Simulation summary

tetragonal HfTiCo₂Pd₂In₂ [P4/nmm], 2 + 2 superlattice
functional: PBEsol
calculated Eg: 0.0 eV

tetragonal Mo₄Al [I4/m]
functional: rev-vdW-DF2
near-Fermi-level density of states (DOS, window half-width ≈ 0.2 eV): 0.572 states/eV per atom

tetragonal Sc₇Ni₂Ga [P4₂/nmc]
functional: r²SCAN
ΔHf: -0.4 eV per atom

tetragonal Ca₅Bi₃F [I4/mcm], at 300 K
functional: r2SCAN+rVV10
cutoff frequency for 50% of the phonon heat transport in 100 nm grains: 39 cm-1
cutoff frequency for 90% of the phonon heat transport in 100 nm grains: 156 cm-1

cubic perovskite SrTiO₃, chlorine substituting for oxygen, in the growth that favours it most
functional: r2SCAN with HSE06 band edges
remark: further charges may be stable; The perfect crystal gains by a distortion that a defect or a carrier set off in another calculation, so it is probably unstable at 0 K, and these numbers are for the undistorted form
formation energy (charge 0, Fermi level at VBM): 2.67 eV

tetragonal IrIn₆ [P4/mmm], +3% biaxial strain in the (110) plane
functional: r²SCAN
near-Fermi-level density of states (DOS, window half-width ≈ 0.2 eV): 0.451 states/eV per atom
average of the two in-plane principal stresses (tension taken as positive): 2.009 GPa

hexagonal YZr₂Cu₆ [P6/mmm]
functional: r²SCAN
Im ε_inter at ħω = 3 eV: 11
Im ε_inter at ħω = 5 eV: 5.7

amorphous Sb59Sn6Se35
functional: r2SCAN with HSE06's shift
remark: a learned potential made the glass
refractive index at 1550 nm: 5.142

monoclinic ScSeS [C2/m]
functional: r²SCAN
S a-axis RMS displacement at 298 K: 0.101 Å
√⟨u_b²⟩ of S at 298 K: 0.092 Å
u_rms of S along c at 298 K: 0.078 Å

monoclinic ZnFeSnF₆ [C2]
functional: r2SCAN+U
bulk modulus divided by modulus of rigidity: 3.03
longitudinal acoustic velocity: 4.31 km s⁻¹
S-wave velocity VS: 2.07 km s⁻¹
Debye sound velocity vD: 2.32 km s⁻¹
TD: 284 K
lower limit of lattice thermal conductivity: 0.79 W m⁻¹ K⁻¹

cubic CdSe(100) on a kesterite Cu₂ZnGeTe₄(100) substrate, fit 2
functional: r2SCAN+rVV10
work of separation W_sep: 1.53 J/m^2
minimum interfacial distance: 2.38 Å
interface dipole: 0.744 eV

tetragonal TiV₅Mo₂ [I4/mmm]
functional: r²SCAN
optical dielectric constant (real part, 633 nm): -0.70
imaginary permittivity ε″ at 633 nm: 23

cubic U₄Tc₇Ge₆ [Im3̄m]
functional: r²SCAN
calculated electronic band gap Eg with SOC included: 0.00 eV

monoclinic MgNb₂Rh₃Bi₃ [Cc]
functional: r²SCAN
average volume per atom: 21 Å³/atom

monoclinic La₃Ag₄Au₂ [C2/m]
functional: r²SCAN
number of electrons in occupied 5d states per La atom: 2.2
occupied La 5d band center relative to the Fermi level: -2.27 eV
number of electrons in occupied 4f states per La atom: 0.2
occupied La 4f band center relative to the Fermi level: -2.01 eV
number of electrons in occupied 4d states per Ag atom: 9.8
occupied Ag 4d band center relative to the Fermi level: -5.05 eV

orthorhombic Nb₃O₇F [Pnma]
functional: r²SCAN
calculated Eg: 2.9 eV
lab value: Nb3O7F (Cmmm): band gap = 3.39 eV (powder, UV-Vis diffuse reflectance)

double perovskite Cs₂NaCeCl₆
functional: r2SCAN+U shifted to the HSE06 gap
lowest photon energy with direct absorption coefficient α_dir ≥ 10 μm⁻¹: 8.00 eV
α_dir(589 nm): 0.00 per μm
limiting efficiency of a 0.5-micrometre-thick solar cell based on the direct absorption spectrum: 0.0 %

Y6C2O2N [C2/m]
functional: r²SCAN
mean imaginary dielectric constant ε₂ due to interband transitions at wavelengths of 800 to 2500 nm: 8.9

In3AlN4 [Cm]
functional: r²SCAN
bulk modulus B0: 154 GPa

ZrGa₂/AlGaAs₂(001) Schottky contact
functional: r²SCAN
interfacial energy: 0.55 J/m^2

rhombohedral Zr₃VN₄ [R3̄m], bismuth substituting for vanadium, 1 in 4
functional: r²SCAN
remark: doubtful: the cells may be in different spin or electronic states, so their differences needn't come from the stated change
substitution energy: 4.9 eV

orthorhombic ZrPd₅Pt₆ [Immm]
functional: r²SCAN
mean imaginary dielectric constant ε₂ due to interband transitions at wavelengths of 800 to 2500 nm: 66

tetragonal RbAlTe₂ [I4/mcm]
functional: PET-MAD-S 1.6 (machine-learned potential)
lowest optical-branch frequency at the BZ center (negative for an imaginary mode): 51.42 cm-1
κl,avg (300 K): 1.502 W m⁻¹ K⁻¹
κph(300 K) perpendicular to the c axis: 0.780 W m⁻¹ K⁻¹
c-axis lattice thermal conductivity at 300 K: 2.944 W m⁻¹ K⁻¹
κl,avg (300 K, no isotope scattering): 1.514 W m⁻¹ K⁻¹

monoclinic Sc₃In₃Ga₂N₈ [P2/m], -1.2% biaxial strain in the (010) plane
functional: DD-r2SCANH
calculated direct band gap: 2.854 eV

Hf3Mn2Ru [Cmmm]
functional: r²SCAN
size of the spin moment per hafnium atom with spin-orbit interaction included: 0.16 μB
net spin magnetisation including spin-orbit coupling: 2.18 μB per formula unit

NbMoCo [Fddd]
functional: r²SCAN
optical dielectric constant (real part, 633 nm): 0.27
imaginary permittivity ε″ at 633 nm: 35

tetragonal SrAgTeF [P4/nmm]
functional: r²SCAN
remark: without LO-TO splitting
maximum zone-center phonon frequency (no LO-TO splitting): 261 cm-1

tetragonal ZrNiAs₂ [P4/nmm]
functional: r²SCAN
mean Bader charge on zirconium atoms: 1.67 e
mean Bader charge on nickel atoms: -0.09 e
mean Bader charge on arsenic atoms: -0.79 e

a-Ni₀.₅₁Si₀.₃₃Nb₀.₁₆
functional: r²SCAN
remark: a learned potential made the glass
mass per unit volume: 7.308 g cm⁻³
mean number of nearest neighbours: 11.81
average bond length d_avg: 2.575 Å
energy of formation: -0.424 eV per atom

hexagonal ScCo₂Sn [P6₃/mmc]
functional: r²SCAN
ρλ product along the least favorable axis: 37.5 ×10⁻¹⁶ Ω m²

monoclinic Mn₅VO₁₂ [C2/m]
functional: r2SCAN+U+rVV10
electron effective mass: 2.90 m₀

orthorhombic RhAg₂Zn₃ [Cmmm]
functional: r²SCAN
average volume per atom: 15 Å³/atom